{"formula": "2H-SnS2", "measured": "smallest direct gap = 2.88 eV (optical measurement)", "xc": "PBE+D3", "theoretical direct band gap [eV]": 1.867}
{"formula": "Ba3SrNb2O9", "sg": "P63/mmc", "case": "+1.5% uniaxial strain along [1-100]", "xc": "HSE06@PBE", "theoretical direct band gap [eV]": 5.309}
{"formula": "BaSrTi2O6", "sg": "Pm", "measured": "BaSrTi2O6 (alloy, Pm-3m): smallest direct gap = 3.96 eV (film, optical transmittance)", "xc": "HSE03", "theoretical direct band gap [eV]": 3.852}
{"formula": "AsSbSTe2", "sg": "R3m", "case": "at 1 GPa", "xc": "GW (G0W0 from PBE)", "remark": "doubtful: the step to a band edge, which was taken from another method's bands, may not hold here", "theoretical direct band gap [eV]": 0.329}
{"formula": "TlCl", "sg": "Fm-3m", "measured": "TlCl (CsCl structure, Pm-3m): smallest direct gap = 3.41 eV (4.2 K, X6+ to X6-)", "xc": "GW (G0W0 from LDA)", "theoretical direct band gap [eV]": 3.951}
{"formula": "inverse perovskite LiBaF3", "measured": "band gap = 9.8 eV", "xc": "HSE06@PBE", "theoretical direct band gap [eV]": 8.896}
{"formula": "KNa2CuO2", "sg": "I4mm", "case": "at 12 GPa", "xc": "GW (G0W0 from PBE)", "theoretical direct band gap [eV]": 4.078}
{"formula": "RuSe2", "sg": "Pa-3", "case": "at 1.5 GPa", "xc": "HSE06@PBE", "theoretical direct band gap [eV]": 1.109}
{"formula": "SiGeO4", "sg": "P63mc", "xc": "PBEsol", "theoretical direct band gap [eV]": 3.975}
{"formula": "ScGaO3", "sg": "Pnma", "case": "-1.5% uniaxial strain along [001]", "xc": "optB88-vdW", "theoretical direct band gap [eV]": 4.139}
{"formula": "BaCu2Se2", "sg": "I4/mmm", "case": "on the lattice of BaCu2S2", "measured": "unstrained BaCu2Se2 (Pnma): band gap = 1.8 eV (powder, 295 K, diffuse reflectance)", "xc": "PBE0", "theoretical direct band gap [eV]": 1.570}
{"formula": "cubic Ba2BiTaO6", "case": "+1.6% biaxial strain in the (001) plane, other dimensions held", "measured": "Ba2BiTaO6 (R-3): band gap = 3.2 eV (film, 40 nm, optical absorption)", "xc": "HSE06", "theoretical direct band gap [eV]": 3.818}
{"formula": "CdZn5O6", "sg": "Cm", "case": "-4.5% biaxial strain in the (010) plane", "xc": "HSE06@PBE", "theoretical direct band gap [eV]": 2.071}
{"formula": "LaScB2O6", "sg": "R-3", "case": "-0.75% uniaxial strain along [11-20]", "xc": "SCAN", "theoretical direct band gap [eV]": 5.352}
{"formula": "c-BAs", "case": "+1.2% biaxial strain in the (110) plane", "measured": "unstrained BAs (zinc blende, F-43m): smallest direct gap = 4.12 eV (300 K, spectroscopic ellipsometry)", "xc": "AM05", "theoretical direct band gap [eV]": 2.989}
{"formula": "rocksalt KCl", "sg": "Fm-3m", "measured": "band gap = 8.5 eV (rock-salt, approximate)", "xc": "PBE+D3(BJ)", "theoretical direct band gap [eV]": 5.305}
{"formula": "rocksalt LaP", "sg": "Fm-3m", "case": "+0.75% uniaxial strain along [001]", "xc": "r²SCAN", "remark": "doubtful: the gap is so narrow that the bands may be crossed or inverted", "theoretical direct band gap [eV]": 0.353}
{"formula": "lime (CaO)", "measured": "smallest direct gap = 7.08 eV (assigned to Γ though others put the least direct gap at X, at an unstated temperature)", "xc": "GW (G0W0 from PBE)", "theoretical direct band gap [eV]": 6.362}
{"formula": "BeHgS2", "sg": "R3m", "case": "+3.6% uniaxial strain along [0001], other dimensions held", "xc": "HSE06@PBE", "theoretical direct band gap [eV]": 1.524}
{"formula": "Ga2AlP2Sb", "sg": "I-4m2", "xc": "HSE06@PBE", "theoretical direct band gap [eV]": 1.202}
{"formula": "CaMg2As2", "sg": "P-3m1", "xc": "GW (G0W0 from LDA)", "theoretical direct band gap [eV]": 2.276}
{"formula": "ScInGaN3", "sg": "P3m1", "case": "+2.25% biaxial strain in the (0001) plane", "xc": "HSE06", "theoretical direct band gap [eV]": 2.741}
{"formula": "fluorite-type SrCl2", "case": "at 3 GPa", "measured": "SrCl2 (Fm-3m) at ambient pressure: band gap = 7.5 eV (Cl K and L2)", "xc": "HSE06@PBE", "theoretical direct band gap [eV]": 6.788}
{"formula": "InAlP2", "sg": "P3m1", "case": "-1.5% biaxial strain in the (0001) plane", "measured": "Al0.5In0.5P (alloy, F-43m): smallest direct gap = 2.69 eV (film, 5 K)", "xc": "GW (G0W0 from PBE)", "theoretical direct band gap [eV]": 2.392}